DFT results

Crystal & Symmetry & System & Theory & Remark & Result & observed \\
\hline
Rh2NiSn & I4/mmm & - & DFT-r2SCAN & - & electrons per atom (filled shells, Sn 5p) 2.7; band centre from the Fermi level (filled shells, Sn 5p) -4.34 eV & - \\
Na3CePu2Se6 & C2/m & - & r²SCAN+rVV10 shifted to the HSE06 gap & - & refractive index at long wavelengths 2.24; electronic permittivity 5.04; refractive index at 589 nm 2.35; birefringence at long wavelengths 0.179; birefringence at 589 nm 0.237; onset of direct absorption at 1 per μm 2.43 eV & - \\
Sr4Y2Cu4Fe2O15 & Fmmm & - & r²SCAN+U & - & elastic constant (C44) 53.2 GPa; elastic constant (C55) 48.1 GPa; elastic constant (C66) 100 GPa & - \\
amorphous SrTiO3 & - & Eu on Sr's site, mean over sites & DFT-HSE06 & this method failed its lab check; a learned potential made the glass & transition level above valence band (+1/0) 2.80 eV; transition level below conduction band (+1/0) 2.00 eV & - \\
ZnSnSbP & I212121 & - & r²SCAN+rVV10 & - & nearest neighbours (Zn–P) 2.40 Å; nearest neighbours (Sn–P) 2.58 Å; nearest neighbours (Zn–Sb) 2.61 Å & - \\
YAg3 & I4/mmm & - & DFT-r2SCAN & - & colour CIELAB (L*) 80; colour CIELAB (a*) -3; colour CIELAB (b*) 11; colour CIELAB (C*) 11 & - \\
Y4GeS3 & R-3m & - & DFT-PBEsol & - & magnetic moment 0.00 μB/atom & - \\
lithium(110)/TiSi-terminated Mn5Si3-structured pentatitanium trisilicide (0001) interface & - & - & r²SCAN+rVV10 & - & work of separation 1.80 J/m²; work of adhesion (at most twice the metal's surface energy) 1.10 J/m²; contact angle 0 degrees; spacing 1.95 Å & - \\
TiCo2Sn & Fm-3m & on the lattice of HfCo2Sn & DFT-r2SCAN & - & density of states within about 0.2 eV of the Fermi level 0.223 states/eV per atom; mean Fermi velocity 4.383 10⁵ m/s; spin polarisation near the Fermi level 90.58 %; largest spin moment on one atom 1.344 μB & unstrained TiCo2Sn (Fm-3m): ordered moment 1.03 μB (for Co, Moment per Co) \\
tellurium disulfide (TeS2) & Pbcn & - & r²SCAN+rVV10 & - & electron density of states mass 0.39 m_e; effective density of conduction states at 300 K 6.1e+18 per cm³; distance to the next conduction band 0.46 eV; hole mass 0.73 m_e; hole density of states mass 0.84 m_e; effective density of valence states at 300 K 1.9e+19 per cm³ & - \\
alpha-phosphorus(V) nitride & C2/c & - & DFT-r2SCAN & - & energy above hull 0.0 meV/atom; cohesive energy 4.68 eV/atom; density 2.74 g/cm³ & P3N5 (γ, Imm2): density 3.65 g/cm³ \\
K2LiV5O14·5H2O & P-1 & - & DFT-r2SCAN & - & energy above hull 6 meV/atom; cohesive energy 4.74 eV/atom; density 2.77 g/cm³ & - \\
iridium(IV) oxide (IrO2) & P4_2/mnm & +2% [100] uniaxial strain & SevenNet-0 (machine-learned potential) & - & volume 11.0 Å³/atom & unstrained IrO2 (P42/mnm): volume 10.68 Å³/atom (diffraction) \\
RbNaTlBi & R3m & - & r²SCAN+rVV10 & - & electrons per atom (filled shells, Rb 4p) 6.0; band centre from the valence band top (filled shells, Rb 4p) -12.11 eV; electrons per atom (filled shells, Tl 6s) 1.8; band centre from the valence band top (filled shells, Tl 6s) -6.08 eV; electrons per atom (filled shells, Tl 6p) 1.7; electrons per atom (filled shells, Bi 6s) 1.8 & - \\
Ca2Ni3RuP4 & P-4m2 & - & DFT-r2SCAN & - & states at the Fermi level 0.59 per eV per atom & - \\
SrCaPb & Pnma & tin substituting for lead (Sn_Pb), substituted fraction x = 1/8 & DFT (LDA) & doubtful: it includes the strain energy of another functional's geometry & substitution energy -0.22 eV & - \\
NbCoAs (100) & Pnma & Nb termination above Co & DFT-r2SCAN & - & surface energy 1.89 J/m2 & - \\
BaPdIn & Pbcm & - & DFT-r2SCAN & - & states at the Fermi level 0.52 per eV per atom & - \\
MnPt6Ga & P4/mmm & - & DFT-r2SCAN & - & electrons per atom (filled shells, Mn 3d) 5.5; band centre from the Fermi level (filled shells, Mn 3d) -2.90 eV; electrons per atom (filled shells, Pt 5d) 9.0; band centre from the Fermi level (filled shells, Pt 5d) -3.49 eV; electrons per atom (filled shells, Ga 4s) 1.2; band centre from the Fermi level (filled shells, Ga 4s) -7.13 eV & - \\
SrZn & Pm-3m & - & DFT-r2SCAN & - & mean Bader charge (Sr) 1.23 e; mean Bader charge (Zn) -1.23 e & - \\
Rb3Pm(BO3)2 & P-3m1 & - & DFT-r2SCAN & - & electron effective mass 0.55 m_e & - \\
NbIBr3 (011) & Immm & - & the study of adsorption in HSE06+D4 (starting from r²SCAN+rVV10's structures) & - & adsorption energy of H by HSE06+D4 0.44 eV & - \\
C14H13NOS & P2_1 & - & r²SCAN+SOC & - & valence spin splitting 0.00 meV; conduction spin splitting 1 meV & - \\
monoclinic zirconium(IV) molybdate & C2/c & -1.5% [001] uniaxial strain & DFT-r2SCAN & without LO-TO splitting & highest zone-center phonon 1024 cm-1 & - \\
Li4NBr & R-3m & - & DFT-PBEsol & - & formation energy -0.85 eV/atom & - \\
InV3O9 & C2/c & - & DFT-r2SCAN & - & bulk modulus 33 GPa & - \\
InTa3O9 & P2_1/m & - & HSE06 with spin-orbit coupling where it matters, over all directions & - & electron effective mass 1.01 m_e & - \\
KLaAu2Sb2 & P-3m1 & - & DFT-r2SCAN & - & density 7.66 g/cm³; energy above competing phases -27 meV/atom; cohesive energy 3.66 eV/atom; states at Fermi level 0.16 per eV per atom & - \\
Sc2MgIr4Ga & P4/mmm & - & DFT-r2SCAN & - & highest phonon energy 45 meV & - \\
Sr2CaBi2 & Ibam & - & r²SCAN+rVV10 & - & distance to the next valence band 0.01 eV & - \\
PrPdZn & P-62m & - & DFT-r2SCAN & without LO-TO splitting & highest zone-center phonon 160 cm-1 & - \\
TiNi & P31m & - & DFT-r2SCAN & - & bulk modulus 162 GPa & TiNi (B2, Pm-3m): bulk modulus 140 GPa \\